- Fr2NaGa3F12 (R-3m): r²SCAN shifted to the HSE06 gap refractive index at long wavelengths 1.47, electronic permittivity 2.17, refractive index at 589 nm 1.48, birefringence at long wavelengths 0.008, birefringence at 589 nm 0.008, Abbe number 94
- NdTbCl3 (C2/m): r²SCAN+rVV10 shifted to the HSE06 gap refractive index at long wavelengths 2.77, electronic permittivity 7.68, refractive index at 589 nm 2.26, birefringence at long wavelengths 0.317, birefringence at 589 nm 1.036, onset of direct absorption at 1 per μm 1.22 eV
- KSnBrF2 (P2_1/m): r²SCAN+rVV10 shifted to the HSE06 gap refractive index at long wavelengths 1.79, electronic permittivity 3.21, refractive index at 589 nm 1.84, birefringence at long wavelengths 0.132, birefringence at 589 nm 0.159, Abbe number 22
- CdRhIO6 (P-31c): r²SCAN shifted to the HSE06 gap refractive index at long wavelengths 2.24, electronic permittivity 5.03, refractive index at 589 nm 2.36, birefringence at long wavelengths 0.287, birefringence at 589 nm 0.372, onset of direct absorption at 1 per μm 2.92 eV
- C20H34N6NiO4 (P-1): r²SCAN+rVV10 shifted to the HSE06 gap refractive index at long wavelengths 1.66, electronic permittivity 2.77, refractive index at 589 nm 1.69, birefringence at long wavelengths 0.131, birefringence at 589 nm 0.147, Abbe number 36
- Ca6EuO(PO4)4 (R-3m): r²SCAN shifted to the HSE06 gap refractive index at long wavelengths 1.65, electronic permittivity 2.72, refractive index at 589 nm 1.66, birefringence at long wavelengths 0.004, birefringence at 589 nm 0.004, Abbe number 71
- C9H8N2O7 (Fdd2): r²SCAN+rVV10 shifted to the HSE06 gap refractive index at long wavelengths 1.65, electronic permittivity 2.71, refractive index at 589 nm 1.67, birefringence at long wavelengths 0.113, birefringence at 589 nm 0.123, Abbe number 51
- BaCu3GaS4 (P3_221): r²SCAN shifted to the HSE06 gap refractive index at long wavelengths 2.56, electronic permittivity 6.53, refractive index at 589 nm 2.77, birefringence at long wavelengths 0.042, birefringence at 589 nm 0.057, onset of direct absorption at 1 per μm 2.41 eV
- Nd3Au3Sb4 (I-43d): r²SCAN+rVV10 shifted to the HSE06 gap (remark: 4f levels left out) refractive index at long wavelengths 4.62, electronic permittivity 21.4, refractive index at 589 nm 4.72, onset of direct absorption at 1 per μm 1.18 eV, calculated onset above band gap 0.30 eV, onset of direct absorption at 10 per μm 1.57 eV
- SrCd2Cl6 (P-31m): r²SCAN+rVV10 shifted to the HSE06 gap refractive index at long wavelengths 1.76, electronic permittivity 3.10, refractive index at 589 nm 1.79, birefringence at long wavelengths 0.012, birefringence at 589 nm 0.013, Abbe number 40
- K2CuP (Cmcm): r²SCAN+rVV10 shifted to the HSE06 gap refractive index at long wavelengths 2.42, electronic permittivity 5.88, refractive index at 589 nm 2.86, birefringence at long wavelengths 0.411, birefringence at 589 nm 0.804, onset of direct absorption at 1 per μm 2.24 eV
- Sr2InIO6 (C2/m): r²SCAN shifted to the HSE06 gap refractive index at long wavelengths 2.32, electronic permittivity 5.39, refractive index at 589 nm 2.53, birefringence at long wavelengths 0.025, birefringence at 589 nm 0.043, onset of direct absorption at 1 per μm 2.75 eV
- BaCr10O15 (Cmce): r²SCAN+U shifted to the HSE06 gap refractive index at long wavelengths 3.18, electronic permittivity 10.1, refractive index at 589 nm 1.60, birefringence at long wavelengths 0.929, birefringence at 589 nm 0.916, onset of direct absorption at 1 per μm 0.94 eV
- GaPO4 (Cc): r²SCAN shifted to the HSE06 gap refractive index at long wavelengths 1.57, electronic permittivity 2.46, refractive index at 589 nm 1.58, birefringence at long wavelengths 0.011, birefringence at 589 nm 0.012, Abbe number 75; vs experiment: GaPO4 (P3121): electronic permittivity 2.57 (optical); GaPO4 (quartz type, P3121): refractive index 1.603 (at 589 nm)
- Fr4CdBi2 (R-3m): r²SCAN shifted to the HSE06 gap with spin–orbit coupling refractive index at long wavelengths 2.67, electronic permittivity 7.15, refractive index at 589 nm 3.18, birefringence at long wavelengths 0.501, birefringence at 589 nm 1.135, onset of direct absorption at 1 per μm 1.05 eV
- Na2HoPuTe4 (P2/m): r²SCAN+rVV10 shifted to the HSE06 gap refractive index at long wavelengths 2.57, electronic permittivity 6.63, refractive index at 589 nm 2.82, birefringence at long wavelengths 0.220, birefringence at 589 nm 0.300, onset of direct absorption at 1 per μm 1.83 eV
- Sr2Ag2AsP (P-6m2): r²SCAN shifted to the HSE06 gap refractive index at long wavelengths 3.38, electronic permittivity 11.4, refractive index at 589 nm 3.77, birefringence at long wavelengths 0.695, birefringence at 589 nm 0.435, onset of direct absorption at 1 per μm 0.63 eV
- Lu2Si2O7 (P-1): r²SCAN shifted to the HSE06 gap refractive index at long wavelengths 1.79, electronic permittivity 3.22, refractive index at 589 nm 1.81, birefringence at long wavelengths 0.028, birefringence at 589 nm 0.029, Abbe number 67; vs experiment: Lu2Si2O7 (C2/m): refractive index 1.74 (Ce-doped)
- Cs2PuCl4F2 (C2/m): r²SCAN+rVV10 shifted to the HSE06 gap refractive index at long wavelengths 1.68, electronic permittivity 2.81, refractive index at 589 nm 1.70, birefringence at long wavelengths 0.083, birefringence at 589 nm 0.097, Abbe number 38
- Cs2K4Mg2O5 (C2/m): r²SCAN shifted to the HSE06 gap refractive index at long wavelengths 1.72, electronic permittivity 2.96, refractive index at 589 nm 1.77, birefringence at long wavelengths 0.051, birefringence at 589 nm 0.057, Abbe number 20
- Ba2Al2S5 (C2/c): r²SCAN+rVV10 shifted to the HSE06 gap refractive index at long wavelengths 2.14, electronic permittivity 4.56, refractive index at 589 nm 2.21, birefringence at long wavelengths 0.008, birefringence at 589 nm 0.008, Abbe number 23
- K3TaPoSe3 (R3m): r²SCAN+rVV10 shifted to the HSE06 gap refractive index at long wavelengths 2.24, electronic permittivity 5.02, refractive index at 589 nm 2.47, birefringence at long wavelengths 0.036, birefringence at 589 nm 0.093, onset of direct absorption at 1 per μm 2.63 eV
- MgNiI4 (P2/m): r²SCAN+U+rVV10 shifted to the HSE06 gap refractive index at long wavelengths 2.19, electronic permittivity 4.82, refractive index at 589 nm 2.32, birefringence at long wavelengths 0.072, birefringence at 589 nm 0.105, onset of direct absorption at 1 per μm 2.84 eV
- CdSb6S8I4 (P-1): r²SCAN+rVV10 shifted to the HSE06 gap refractive index at long wavelengths 2.93, electronic permittivity 8.58, refractive index at 589 nm 3.34, birefringence at long wavelengths 0.419, birefringence at 589 nm 0.627, onset of direct absorption at 1 per μm 2.46 eV